With r2SCAN+rVV10, we obtain for Si$_{0.292}$C$_{0.708}$:H glass (28 at.% H, mass density 2.037 g cm⁻³) (remark: a learned potential made the glass; the alloy has partly unmixed) a calculated pressure of -0.3 GPa.
With r2SCAN+rVV10, we obtain for Ba$_3$Ni$_2$Sb$_4$ (C2/m, no. 12) a DOS(E$_F$) (with SOC) of 0.51 per eV per atom.
Calculations on rock-salt EuS (Fm-3m) with r2SCAN0 yield a G (polycrystalline average) of 38.0 GPa, a polycrystalline elastic modulus E of 92.2 GPa, a polycrystalline Poisson's ratio ν of 0.215, an elastic constant C$_{11}$ of 130 GPa, an elastic constant C$_{12}$ of 16.1 GPa and an elastic constant C$_{13}$ of 16.1 GPa. As measured, EuS (Fm-3m) has a C11 of 130 GPa (ultrasonic velocity) and a C12 of 11 GPa (ultrasonic velocity).
With r2SCAN+rVV10, we obtain for GeBiTe$_2$Se (C2, no. 5) (-0.5% equibiaxial strain in (001)) a calculated electronic band gap of 0.53 eV.
Calculations on La$_3$SnC (P$\bar{1}$, no. 2) with r2SCAN yield a number of electrons in occupied 5d states per La atom of 2.1, a normalized first moment of the occupied La 5d projected density of states about E$_F$ of -1.77 eV, a number of electrons in occupied 4f states per La atom of 0.2, a normalized first moment of the occupied La 4f projected density of states about E$_F$ of -1.41 eV, a number of electrons in occupied 5s states per Sn atom of 1.4 and a normalized first moment of the occupied Sn 5s projected density of states about E$_F$ of -6.91 eV.
Calculations on Ti$_5$RuIr$_4$ (P4/mmm, no. 123) with r2SCAN yield a mean imaginary part of the interband dielectric function from 800 to 2500 nm of 26.
With r2SCAN, we obtain for TlPbIrO$_4$ (Imma, no. 74) an imaginary part of the dielectric constant due to interband transitions at 0.5 eV of 36, an imaginary part of the dielectric constant due to interband transitions at 0.75 eV of 19, an imaginary part of the dielectric constant due to interband transitions at 1 eV of 21, an imaginary part of the dielectric constant due to interband transitions at 1.25 eV of 13, an imaginary part of the dielectric constant due to interband transitions at 1.5 eV of 4.4 and an imaginary part of the dielectric constant due to interband transitions at 2 eV of 2.5.
Calculations on molybdenite (molybdenum disulfide) (P6$_3$/mmc, no. 194) with r2SCAN+rVV10 yield an average linear thermal expansion coefficient at 300 K of 6.7 ×10⁻⁶ K⁻¹, a linear thermal expansivity α averaged over the range 300–1000 K of 7.4 ×10⁻⁶ K⁻¹, a mean linear CTE at 300 K (full QHA) of 7.0 ×10⁻⁶ K⁻¹, a Grüneisen parameter γ at 300 K of 0.36, an isochoric temperature derivative of pressure at 300 K of 0.68 MPa/K and a ΔV$_{ZP}$/V$_{static}$ of 0.39 % of volume. Experimentally, it has a linear thermal expansion coefficient of 5.84 10⁻⁶/K (hexagonal, polycrystal, 300 to 810 K, pellet, 95% dense).
Calculations on Cu$_2$ZnSiTe$_3$S (Cm, no. 8) with r2SCAN (remark: signs depend on the cell's orientation) yield an e11 coefficient of -0.02 C/m², an e12 coefficient of 0.06 C/m², an e13 coefficient of 0.04 C/m², an e15 coefficient of 0.08 C/m², an e24 coefficient of -0.05 C/m² and an e26 coefficient of 0.02 C/m².
Calculations on Nb12Al3Sn (Pmmm) with r2SCAN yield a volume-specific absorption cross-section σ$_{abs}$/V of a small sphere in H₂O (400–700 nm) of 11 μm²/μm³ and a volume-specific absorption cross-section σ$_{abs}$/V of a small sphere in H₂O (700–1350 nm) of 4.6 μm²/μm³.
With r2SCAN, we obtain for zirconium silicon sulfide (P4/nmm, no. 129) an E$_p$,mid/E$_p$,max of the three principal plasma energies of 1, a planar-surface α$_s$ of 54 %, a daylight transmittance at a film thickness of 10 nm of 29 %, a quasi-static Q$_{LSPR}$ (−ε$_1$/ε$_2$) at 633 nm of 0.00, a reflectance (633 nm) of 44 % and a variation of reflectance R with polarisation at 633 nm of 1 points.
Calculations on K$_2$Ag$_2$ThS$_4$ (C2/m, no. 12) with HSE06 (remark: doubtful: it includes the strain energy of another functional's geometry) yield a heat of formation of -1.32 eV atom⁻¹.
With r2SCAN+U, we obtain for CsTl$_2$PuCl$_6$ (P2$_1$/c, no. 14) a number of electrons in occupied 5f states per Pu atom of 5.2, an occupied Pu 5f band centre relative to the VBM of -0.58 eV, a number of electrons in occupied 3p states per Cl atom of 5.5 and an occupied Cl 3p band centre relative to the VBM of -2.69 eV.
With DD-RSH-CAM, we obtain for nitrogen replacing oxygen in CaZrSi$_2$O$_7$ (C2, no. 5) (at (0, 0.23, 0.5) on the 2b Wyckoff position) a (1+/0) defect level above the top of the valence band of 2.77 eV, a (1+/0) defect level below the bottom of the conduction band of 5.92 eV, a (0/1−) defect level above the top of the valence band of 4.05 eV and a (0/1−) defect level below the bottom of the conduction band of 4.64 eV.
Calculations on ITZO glass (Sn:Zn:In = 75:14:11) with r2SCAN+rVV10 (remark: a learned potential made the glass) yield a Cahill-Pohl minimum thermal conductivity at 300 K of 0.97 W/m-K, a Cahill minimum lattice thermal conductivity κ$_{min}$ at high temperature of 1.1 W/m-K, a compressional wave velocity of 5.28 km s⁻¹ and a transverse sound velocity of 2.70 km s⁻¹.
Calculations on ZrRh$_4$In$_3$ (I4/mmm, no. 139) with r2SCAN (remark: metallic, and in good metals electrons carry most of the heat) yield a Pugh's ductility index (B/G) of 2.47, a longitudinal wave velocity of 5.05 km s⁻¹, a transverse sound velocity of 2.59 km s⁻¹, an average speed of sound of 2.90 km s⁻¹, a Debye temperature θ$_D$ of 338 K and a glass limit of κ$_{lat}$ of 0.87 W/m-K.